DFT results

We ran DFT-PBE on Ba3 Mg1 S4 (Pm-3m) and found that its ΔH_f is -1.7 eV per atom.
We ran DFT (r2SCAN) on Be1 Mn2 Si3 (P4mm) and found that its ΔH_f is -0.3 eV per atom.
When Mo1 Ru1 Zn1 (P4/mmm) is calculated with DFT (r2SCAN), the ΔH_f is 0.0 eV per atom.
When Cd1 I4 La2 S2 (R-3m) is calculated with r²SCAN+rVV10, the ΔH_f is -1.7 eV per atom.
We ran DFT (r2SCAN) on Ba3 O7 Zr2 (I4/mmm) and found that its ΔH_f is -3.5 eV per atom.
We ran DFT (r2SCAN) on SrPbW2O8 (I-4) (remark: doubtful: it includes the strain energy of another functional's geometry) and found that its ΔH_f is -2.5 eV per atom.
When ordered Hg0.5Zn0.5S (P6_3mc) is calculated with revTPSS (remark: doubtful: it includes the strain energy of another functional's geometry), the ΔH_f is -0.4 eV per atom.
When titanium(IV) oxide (Pnma) is calculated with MACE-MPA-0+D3(BJ) (machine-learned potential), the ΔH_f is -3.1 eV per atom. Experiment gives TiO2 (rutile, P42/mnm) a formation enthalpy of -944.6 kJ/mol (298 K).
We ran DFT (r2SCAN) on B1 Ga2 Ti6 (P-62m) and found that its ΔH_f is -0.5 eV per atom.
We ran HSE06+D3 on Cl6 In1 Mg2 Na1 (P2_1/m) and found that its ΔH_f is -1.8 eV per atom.
We ran r²SCAN+SOC on TiTaCu2 (Fm-3m) and found that its ΔH_f is 0.1 eV per atom.
When Ge1 Ir1 (Pnma) is calculated with DFT (r2SCAN), the ΔH_f is -0.3 eV per atom. In the lab, it shows a formation enthalpy of -66.2 kJ/mol (by direct synthesis calorimetry).